Calculations on HfRuAl5 (P4/mmm) with r²SCAN yield a calculated band-gap energy (incl. SOC) of 0.00 eV.

With r²SCAN, we obtain for Cr4Rh2Ir3 (C2/m) a calculated band-gap energy (incl. SOC) of 0.00 eV.

Calculations on Au2SnTe2 (R-3m) with HSE yield a calculated band-gap energy (incl. SOC) of 0.00 eV.

With r²SCAN, we obtain for Li4Ir2ZnGe (P-4m2) a calculated band-gap energy (incl. SOC) of 0.00 eV.

With r²SCAN, we obtain for Ba4Pt2In3 (C2/m) a calculated band-gap energy (incl. SOC) of 0.00 eV.

Calculations on ordered SnTe0.5Se0.5 (R-3m) with HSE yield a calculated band-gap energy (incl. SOC) of 0.11 eV.

With HSE, we obtain for SrCa2Ag2Sn2 (R-3m) a calculated band-gap energy (incl. SOC) of 0.00 eV.

Calculations on La2AuAl (P4/mmm) with r²SCAN yield a calculated band-gap energy (incl. SOC) of 0.00 eV.

Calculations on PtGeSe (P21/c) with r²SCAN yield a calculated band-gap energy (incl. SOC) of 0.09 eV.

With HSE, we obtain for a random alloy of Zn(Al0.125Ga0.875)2O4 (Fd-3m) a calculated band-gap energy (incl. SOC) of 4.55 eV, a calculated direct band gap of 4.77 eV and a calculated band gap bowing parameter of 0.61 eV.

With HSE, we obtain for a random alloy of SrHf0.25Zr0.75O3 (I4/mcm) (remark: The cell didn't keep the structure that is given, since the atoms of one kind of site moved 0.36 Å together, so its values are those of a distorted form) a calculated band-gap energy (incl. SOC) of 5.30 eV and a calculated direct band gap of 5.60 eV.

With r2SCAN+rVV10, we obtain for TiSbSe3 (Pnma) a calculated band-gap energy (incl. SOC) of 0.00 eV.

With r²SCAN, we obtain for HfFeSi (P-62m) a calculated band-gap energy (incl. SOC) of 0.00 eV.

Calculations on a random alloy of (Sb0.875In0.125)2S3 (Pnma) with HSE (remark: The cell didn't keep the structure that is given, since its atoms moved up to 1.0 Å from their sites, so its values are those of a distorted form) yield a calculated band-gap energy (incl. SOC) of 2.07 eV.

With r²SCAN, we obtain for HfVP (Pnma) a calculated band-gap energy (incl. SOC) of 0.00 eV.

With r²SCAN, we obtain for RbMg4Tl5 (P4/mmm) a calculated band-gap energy (incl. SOC) of 0.00 eV.

Calculations on Pt14AgSb (Cmmm) with r²SCAN yield a calculated band-gap energy (incl. SOC) of 0.00 eV.

Calculations on Li2PtGa2 (R-3m) with r²SCAN yield a calculated band-gap energy (incl. SOC) of 0.00 eV.

Calculations on a random alloy of Al1.5Sc0.5O3 (R-3c) with HSE yield a calculated band-gap energy (incl. SOC) of 6.57 eV.

With HSE, we obtain for MgCu4Sb2 (P42/mnm) a calculated band-gap energy (incl. SOC) of 0.00 eV.

Calculations on Nb3SiTe6 (Pnma) with r2SCAN+rVV10 yield a calculated band-gap energy (incl. SOC) of 0.00 eV.

With r²SCAN, we obtain for Ni5Pd2Pt5 (C2/m) a calculated band-gap energy (incl. SOC) of 0.00 eV.

With r2SCAN+rVV10, we obtain for Cs2SnAs (Pbcm) a calculated band-gap energy (incl. SOC) of 0.00 eV.

Experiment gives Ag2Te (P21/c) a band gap of 0.06 eV. Calculations on Ag2Te (P212121) with HSE yield a calculated band-gap energy (incl. SOC) of 0.00 eV.

With HSE, we obtain for Ag3TeS (P-1) a calculated band-gap energy (incl. SOC) of 0.00 eV.

With r²SCAN, we obtain for Rh6PdPt5 (Immm) a calculated band-gap energy (incl. SOC) of 0.00 eV.

Calculations on CsBeTiTe3 (P21/m) with r2SCAN+rVV10 yield a calculated band-gap energy (incl. SOC) of 0.00 eV.

With r2SCAN's bands with HSE06's correction to the gap (with spin-orbit coupling), we obtain for ZrNF (P21/c) (temperature: 600, carriers: holes, doping: 19) a calculated band-gap energy (incl. SOC) of 3.29 eV.

Calculations on PbGeSbO6 (P-31c) with HSE yield a calculated band-gap energy (incl. SOC) of 0.00 eV.

With r²SCAN, we obtain for Sc2TiTaN4 (P2/m) a calculated band-gap energy (incl. SOC) of 0.00 eV.

With HSE, we obtain for Cu2GeTe2S (Imm2) a calculated band-gap energy (incl. SOC) of 0.00 eV.

With r2SCAN+rVV10, we obtain for Rb4ScPu3Se8 (R-3m) a calculated band-gap energy (incl. SOC) of 0.64 eV.